{"formula": "CrNb5", "sg": "#65", "case": "ε_biax = -1.2% in the (010) plane", "xc": "DFT-PBEsol", "lowest Γ-point phonon frequency excluding acoustic modes (imaginary reported as negative) [cm^-1]": 122.9}
{"formula": "CdGeIn2N4", "sg": "#121", "xc": "DFT (r2SCAN)", "formation enthalpy [eV/atom]": -0.09}
{"formula": "BiLaO2Y", "sg": "#107", "xc": "DFT (r2SCAN)", "Fermi-level density of states g(EF) in the presence of SOC [per eV per atom]": 0.15}
{"formula": "Cu2FePd2", "sg": "#12", "xc": "DFT (r2SCAN)", "incompressibility [GPa]": 173}
{"formula": "Ag2F6Rh", "sg": "#136", "xc": "DFT (r2SCAN)", "volume [Å³/atom]": 14.8}
{"formula": "Ba2InNbO6", "sg": "#99", "xc": "hybrid DFT (HSE06)", "calculated minimum vertical gap between the valence and conduction bands [eV]": 4.88, "calculated fundamental gap including spin–orbit effects [eV]": 4.41}
{"formula": "Co5CuNi2", "sg": "#65", "xc": "DFT-PBEsol", "volume [Å³/atom]": 10.5}
{"formula": "SbSe", "sg": "Imm2", "xc": "HSE06+SOC", "undoped Seebeck coefficient at 300 K in the density-of-states scattering model [uV/K]": -4, "undoped Seebeck coefficient at 600 K in the density-of-states scattering model [uV/K]": 31, "undoped Seebeck coefficient at 900 K in the density-of-states scattering model [uV/K]": 27}
{"formula": "Ca5P8", "sg": "#12", "xc": "DFT (r2SCAN)", "elastic constant C46 [GPa]": 11.2}
{"formula": "GdCu2Ge2", "sg": "I4/mmm", "lab value": "plasma energy = 3.36 eV (in the basal plane, 13 K, Drude-Lorentz fit of reflectivity)", "xc": "DFT (r2SCAN)", "plasma energy ħω_p [eV]": 4.51, "rms band velocity at the Fermi level [×10⁵ m/s]": 7.38, "ρ0 × λ [×10⁻¹⁶ Ω m²]": 18.8, "smallest intraband plasma frequency [eV]": 4.29, "largest principal plasma frequency [eV]": 4.61, "ρλ along the most favorable axis [×10⁻¹⁶ Ω m²]": 18.1}
{"formula": "HfxSc1−xB2 (x = 0.25)", "sg": "#191", "case": "configurationally random alloy", "xc": "DFT (r2SCAN)", "average hafnium–boron nearest-neighbour (NN) separation [Å]": 2.52, "average scandium–boron nearest-neighbour (NN) separation [Å]": 2.52}
{"formula": "CuDy3Se7Sn", "sg": "#173", "case": "absolute temperature 600 K", "xc": "DFT (r2SCAN)", "intragrain lattice thermal conductivity along a for a grain size of 100 nm [W/mK]": 0.39, "lattice thermal conductivity κL of an individual 100 nm crystallite along the b axis [W/mK]": 0.39, "c-axis κph within one 100 nm crystallite [W/mK]": 0.42}
{"formula": "Au3GaBi2", "sg": "I4/mmm", "case": "on the lattice of Au3SnBi2", "xc": "DFT (r2SCAN)", "lowest Γ-point phonon frequency excluding acoustic modes (imaginary reported as negative) [cm^-1]": -32.50}
{"formula": "MgAl2O4 spinel", "sg": "Fd-3m", "case": "Cl on O's site, in the growth that favours it most", "xc": "r²SCAN with HSE06 band edges", "remark": "further charges may be stable", "formation energy (EF = Eg/2) [eV]": 1.41}
{"formula": "Ge2O7S", "sg": "#31", "xc": "r²SCAN and r²SCAN+rVV10", "static dielectric constant κ": 5.1}
{"formula": "ZnIn2Te4", "sg": "I-4", "case": "holes", "xc": "HSE06+SOC", "300 K Seebeck coefficient when doped to 1e+18 carriers per cubic centimeter [uV/K]": 434, "300 K Seebeck coefficient when doped to 1e+19 carriers per cubic centimeter [uV/K]": 253, "300 K Seebeck coefficient when doped to 1e+20 carriers per cubic centimeter [uV/K]": 110, "300 K Seebeck coefficient when doped to 1e+21 carriers per cubic centimeter [uV/K]": 32}
{"formula": "ZnO(10-10) contacted by Ti2N(210)", "xc": "r²SCAN+rVV10 with HSE06 band edges", "remark": "this method failed a lab check: a barrier's change between two metals on one substrate", "electron injection barrier [eV]": -0.10, "hole injection barrier [eV]": 2.62}
{"formula": "Mg3O6W", "sg": "#148", "xc": "DFT (r2SCAN)", "elastic constant C11 [GPa]": 257, "elastic constant C12 [GPa]": 100, "elastic constant C13 [GPa]": 98.7, "elastic constant C33 [GPa]": 213, "elastic constant C44 [GPa]": 81.7, "elastic constant C14 [GPa]": -9.7}
{"formula": "MnO12V4", "sg": "#5", "xc": "r²SCAN+U", "maximum phonon wavenumber [cm^-1]": 1068, "highest LO phonon frequency at Γ [cm^-1]": 1056, "centroid of the phonon DOS [cm^-1]": 418, "Debye temperature θD from the average phonon frequency [K]": 802, "largest phonon band gap [cm^-1]": 74, "zero-point vibrational energy (ZPVE) [meV/atom]": 77.7}
{"formula": "ScTe6Zn4", "sg": "#164", "xc": "DFT (r2SCAN)", "crystal density [g/cm3]": 5.55, "decomposition energy (negative if stable) [meV/atom]": 67, "cohesive energy [eV/atom]": 2.81, "DOS at the Fermi level [per eV per atom]": 0.24}
{"formula": "Ca2Cu3Mg2Zn12", "sg": "#166", "case": "(01-12) surface plane", "xc": "DFT (r2SCAN)", "E_surf [J/m2]": 1.10}
{"formula": "Al2SSe3Zn", "sg": "#1", "case": "absolute temperature 300 K", "xc": "DFT (r2SCAN)", "intragrain lattice thermal conductivity along a for a grain size of 100 nm [W/mK]": 4.2, "lattice thermal conductivity κL of an individual 100 nm crystallite along the b axis [W/mK]": 4.2, "c-axis κph within one 100 nm crystallite [W/mK]": 4.8}
{"formula": "Fe8N", "sg": "I4/mmm", "case": "neutral Fe vacancy, site 8h at 0.24 0.24 0, Fe-rich", "xc": "DFT (r2SCAN)", "defect formation energy without geometry optimisation [eV]": 2.19, "change in total magnetic moment [μ_B]": -2.1}
{"formula": "AsAuTe", "sg": "#12", "case": "(100) surface plane, 5.7-Å-thick slab", "xc": "hybrid DFT (HSE06)", "remark": "doubtful: this k-mesh is coarse for a metal", "surface electron affinity (EA) [eV]": 3.69}